r2SCAN+U shifted to the HSE06 gap run on CaBiNiO₅ [P2₁/c] finished: long-wavelength refractive index = 2.06, optical permittivity ε_opt = 4.26, RI at 589 nm = 2.19, birefringence Δn at long wavelengths = 0.156, optical anisotropy Δn (589 nm) = 0.202, direct absorption onset at α = 1 μm⁻¹ = 2.63 eV
r2SCAN+rVV10 with HSE06 band edges run on TiN(100) [Fm3̄m] on ScN(100) [Fm3̄m] (remark: this method failed a lab check: a barrier's change between two metals on one substrate) finished: n-SBH = -0.184 eV, p-SBH = 1.11 eV
HSE06 with spin–orbit coupling run on BaAgInSe₃ [P2₁/m], CB electrons finished: Seebeck coefficient S at room temperature and doping concentration 1e+18 cm⁻³ = -276 uV/K, Seebeck coefficient S at room temperature and doping concentration 1e+19 cm⁻³ = -111 uV/K, Seebeck coefficient S at room temperature and doping concentration 1e+20 cm⁻³ = -42 uV/K
r²SCAN run on TiTe [P6̄m2] finished: average Bader volume of Ti = 12.8 Å3, average Bader volume of Te = 29.7 Å3
HSE06 run on YAsV₂O₈ [I4̄m2] finished: formation enthalpy = -2.36 eV/atom
LDA run on LaLu₂Cu [P4mm] finished: min. optical phonon freq. at Γ (imag. as negative) = 65.39 1/cm
DD-RSH-CAM run on RbYS₂ [R3̄m], S-site vacancy (V_S) (remark: further charges may be stable) finished: charge-state transition level (+2/+1) referenced to the VBM = 2.39 eV, charge-state transition level (+2/+1) under the CBM = 1.68 eV, charge-state transition level (+1/0) referenced to the VBM = 3.39 eV, charge-state transition level (+1/0) under the CBM = 0.68 eV
r2SCAN+rVV10 run on TlHgBr₃ [P2₁/m] finished: m_e* (⊥ bc) = 0.48 m₀, electron effective mass along the b axis = 0.60 m₀, electron effective mass along the c axis = 1.0 m₀
r2SCAN with spin–orbit coupling run on Ca4Sb2S [I-42d], holes finished: Seebeck coefficient S at T = 900 K and doping concentration 1e+18 cm⁻³ = 587 uV/K, Seebeck coefficient S at T = 900 K and doping concentration 1e+19 cm⁻³ = 392 uV/K, Seebeck coefficient S at T = 900 K and doping concentration 1e+20 cm⁻³ = 214 uV/K, Seebeck coefficient S at T = 900 K and doping concentration 1e+21 cm⁻³ = 81 uV/K
r2SCAN+rVV10 run on Ba2ZnSi2O7 [C2/c] finished: cell volume per atom = 14.7 A^3/atom; vs experimental value: volume = 14.81 Å³/atom (293 K, diffraction)
r²SCAN run on AuRhF₆ [R3̄], calculated at 300 K finished: size of cubic forces relative to harmonic forces in per cent for classical thermal motion = 19, Γ_4ph as a percentage of Γ_total for heat-carrying phonons = 10, Wigner coherence term as a percentage of total κ_L = 6
r²SCAN run on V3Mo2Ru [P4/mmm] finished: absorption cross section per unit volume of a small sphere in water from 400 to 700 nm = 8.7 μm²/μm³, absorption cross section per unit volume of a small sphere in water from 700 to 1350 nm = 3.5 μm²/μm³
r2SCAN+rVV10 run on ZrO₂(111) [Fm3̄m] with an Ir₄Si₅(100) [P2₁/m] overlayer finished: minimum interfacial distance = 1.71 Å, interface dipole = 1.00 eV
rVV10 run on Cu₂Bi₂O₂SSe [P4mm], [001] axis strained uniaxially by +2.4% finished: min. optical phonon freq. at Γ (imag. as negative) = 38.93 1/cm
r2SCAN+rVV10 run on K2Pd3Te4 [Fmmm] finished: hole effective mass along the b axis = 0.46 m₀, hole effective mass along the a axis = 0.69 m₀, effective hole mass along the crystallographic c axis = 0.90 m₀
r²SCAN run on La8Zn2Ga [C2/m] finished: Ga NQCC (absolute value) = 7.12 MHz, frequency of the uppermost Ga NQR line = 3.56 MHz
EAM (force field) run on Ni₃Co₇ [C2/m] finished: shear modulus (VRH average) = 68.47 GPa, E_Hill = 182.2 GPa, Voigt-Reuss-Hill Poisson ratio ν_VRH = 0.330, polycrystalline longitudinal elastic wave velocity v_l = 5.532 km s⁻¹, transverse acoustic velocity v_T in polycrystalline form = 2.786 km s⁻¹, Debye temperature Θ_D from the average sound velocity = 417.2 K
LC-ωPBE run on FeSi-type OsSi, r2SCAN-optimized structure finished: calculated E_gap = 5.70 eV; vs experimental value: band gap = 0.34 eV (cubic)
r2SCAN+rVV10 run on Os2O3F7 [P21/c] finished: net spin magnetic moment including spin–orbit interaction = 1.45 μB per formula unit
HSE06 run on SrCuTeO₆ [P312] finished: max. abs. magnetic moment per Cu atom (within atomic spheres) = 0.50 Bohr magnetons, max. abs. magnetic moment per O atom (within atomic spheres) = 0.21 Bohr magnetons
r²SCAN run on Ta12Mn12C5 [Imm2], (001) surface finished: specific surface energy = 2.67 J m⁻²
r2SCAN+rVV10 run on CrVS4 [P-6m2] finished: mean phonon frequency ⟨ω⟩ for Cr atoms = 276 1/cm, mean phonon frequency ⟨ω⟩ for V atoms = 278 1/cm, mean phonon frequency ⟨ω⟩ for S atoms = 280 1/cm
HSE06 run on antifluorite Na₂S, S-site F (F_S) finished: charge-state transition level (+1/0) referenced to the VBM = 2.99 eV, charge-state transition level (+1/0) under the CBM = 0.54 eV
r2SCAN with HSE06 band edges run on beta-TaON [P21/c], Ni on Ta's site (remark: further charges may be stable) finished: charge-state transition level (+3/+2) referenced to the VBM = 0.99 eV, charge-state transition level (+3/+2) under the CBM = 2.14 eV, charge-state transition level (+2/+1) referenced to the VBM = 1.35 eV, charge-state transition level (+2/+1) under the CBM = 1.77 eV, charge-state transition level (+1/−2) referenced to the VBM = 1.54 eV, charge-state transition level (+1/−2) under the CBM = 1.58 eV
r²SCAN run on Ba₃Cr₂MoO₉ [P6₃/mmc] finished: D_calc = 6.41 g/cm³, formation energy with respect to competing phases = -50 meV per atom, E_coh per atom = 5.74 eV/atom
r²SCAN run on Ba6Ru3O12Cl2 [P-3m1] finished: effective hole mass parallel to the ab plane = 19 m₀
r²SCAN run on MgSc2SnO6 [R3] finished: maximum Pockels coefficient r_max = 4.36 pm/V, largest EO figure of merit n³r = 32.8 pm/V, highest n³r normalized by the relative permittivity in the field direction = 2.21 pm/V
r2SCAN+U run on NiSnO₃ [R3̄] finished: phonon cutoff frequency = 662 1/cm, frequency of the uppermost LO branch as q → 0 = 645 1/cm, average phonon frequency ⟨ω⟩ = 361 1/cm, Debye temperature from the mean phonon frequency = 693 K, maximum phonon gap = 16 1/cm, zero-point energy = 67.2 meV per atom
r²SCAN run on SrGeV₂O₈ [C2/c] finished: rms vibrational amplitude of V in the a direction at 298 K = 0.082 Å, root-mean-square displacement of vanadium atoms along b at 298 K = 0.064 Å, rms displacement of V along c at 298 K = 0.076 Å, rms vibrational amplitude of O in the a direction at 298 K = 0.101 Å, root-mean-square displacement of oxygen atoms along b at 298 K = 0.093 Å, rms displacement of O along c at 298 K = 0.102 Å
MS-PBEl run on Mg₂SiO₄ [I4₁/amd], Mg-site Nb (Nb_Mg), 1 of 8 replaced finished: calculated maximum gap around the Fermi energy = 2.986 eV, calculated E_gap (HOMO-LUMO) = 0.579 eV; vs experimental value: undoped Mg2SiO4 (forsterite, Pnma): band gap = 8.7 eV (300 K, normal-incidence specular reflectance)
r²SCAN run on Hf₂TiRu₃ [P4/mmm] finished: nearest-neighbour Ti–Ru distance = 2.70 Å, nearest-neighbour Hf–Ru distance = 2.78 Å
r²SCAN run on Pd5AgAl6 [P2/m] finished: density of electronic states at ε_F = 0.27 per eV per atom